Simulation summary

1. Rb2PdPtO4 [No. 1]: DFT-PBEsol (remark: doubtful: it relaxed to a cell whose proportions differ from the given one's by over 8%) density of electronic states g(E) within roughly 0.4 eV on either side of the Fermi level 0.649 states/eV per atom, relative energy E_rel (reference: Amm2 ordering) -0.773 meV/atom
2. Zn2N [No. 58]: DFT-HSE06 softest optical mode frequency at q = 0 (negative if unstable) -78.52 cm^-1
3. YbMgNiH4 [P213]: DFT-r2SCAN (remark: without LO-TO splitting) ω_max(Γ) 1611 cm^-1
4. film of Ag3AsS4(010) [Pmn21] on Rb2P3(111) [Fmmm]: r²SCAN+rVV10 with HSE06 band edges valence band offset E_v(Ag3AsS4) − E_v(Rb2P3) -1.11 eV, conduction band offset E_c(Ag3AsS4) − E_c(Rb2P3) -0.87 eV
5. HfNbZn2 [No. 123]: DFT-r2SCAN σ_abs/V for a small spherical nanoparticle in water at λ = 400–700 nm 14 μm²/μm³, σ_abs/V for a small spherical nanoparticle in water at λ = 700–1350 nm 6.6 μm²/μm³
6. ZnSiO3 [R3m], (11-20) surface, 11.0 Å film: sX-LDA calculated energy gap 4.52 eV
7. Rb3SbSe3 [No. 198]: r²SCAN+rVV10 calculated E_g^dir (with SOC) 2.56 eV
8. Hf4C2TeSe [P-6m2]: DFT-r2SCAN Hf 5d projected DOS at the Fermi level (states/eV per Hf atom) 0.29, C 2p projected DOS at the Fermi level (states/eV per C atom) 0.033, Te 5s projected DOS at the Fermi level (states/eV per Te atom) 0.006, Te 5p projected DOS at the Fermi level (states/eV per Te atom) 0.039, Se 4p projected DOS at the Fermi level (states/eV per Se atom) 0.027
9. V7Sn [I4/mmm]: MACE-MPA-0 (machine-learned potential) (remark: without LO-TO splitting) ω_max(Γ) 257 cm^-1
10. Ir(001) on Pd2Si(10−11): r²SCAN+rVV10 ideal work of separation 3.84 J m-2, W_ad (capped at 2γ_metal) 3.84 J m-2, contact angle θ 85 °, interfacial distance 1.56 Å
11. In6P2AsSb3 [No. 156]: DFT-PBEsol bulk modulus B_0 50 GPa
12. Cs3Cr2Br9 [No. 194], evaluated at temperature T = 300 K: r²SCAN+U+rVV10 median mean free path of heat carriers 12 nm, median group speed of heat-conducting phonon modes 1.3 km s⁻¹, κ-weighted median phonon relaxation time 7.7 ps
13. La3Co2Ga4 [No. 12]: DFT-r2SCAN zz component of the Co electric-field-gradient tensor in its principal axis system 3.86 ×10²¹ V/m², EFG asymmetry parameter η at the Co site 0.27, abs(C_Q) for Co 39.2 MHz, highest NQR transition frequency for Co 8.33 MHz
14. TaNb2Rh [No. 131]: DFT-r2SCAN ε_2^inter(3 eV) 19, ε_2^inter(5 eV) 12
15. ZrVB4 [No. 55]: DFT-r2SCAN calculated energy gap 0.00 eV
16. zinc orthovanadate [No. 212]: DFT-r2SCAN position of the hole polaron level relative to the valence band edge 0.45 eV, stabilisation energy of the self-trapped hole relative to the delocalised hole 0.08 eV
17. 2H-molybdenum disulfide: r²SCAN+rVV10 mass-specific heat capacity at room temperature 0.392 J g⁻¹ K⁻¹
18. CuAu-type copper indium sulfide: DFT-HSE06 calculated direct gap E_g^dir 1.20 eV, density 4.68 g/cm³, energy above the convex hull of competing phases -80 meV/atom [expt.: CuInS2 (I-42d): band gap 1.5 eV (optical absorption and thermoreflectance); CuInS2 (roquesite, I-42d): density 4.78 g/cm³ (calculated from cell, X-ray cell)]
19. TiPt6Sn [No. 123]: DFT-r2SCAN shortest Pt–Pt bond length 2.75 Å, closest Ti–Pt contact distance 2.75 Å, closest Pt–Sn contact distance 2.81 Å
20. C18H15Cl6NO5 [No. 1]: r²SCAN+rVV10 energy above the hull (EAH) 242 meV/atom, E_coh per atom 4.78 eV per atom, density 1.76 g/cm³
21. MnTe(0001) [P63/mmc]/MoS2(0001) [P63/mmc] interface: r²SCAN+rVV10 ideal work of separation 0.206 J m-2, smallest cross-interface atomic separation 3.68 Å, dipole potential step across the interface -0.211 eV
22. Mg2HfN2 [No. 186]: r²SCAN+rVV10 elastic shear modulus 70 GPa, Young's modulus (Y) 176 GPa
23. Sc2Mg3AgAu2 [No. 115]: DFT-r2SCAN resistivity × MFP, worst axis 16.6 ×10⁻¹⁶ Ω m²
24. copper(I) telluride [No. 194]: DFT-PBEsol softest optical mode frequency at q = 0 (negative if unstable) -30.13 cm^-1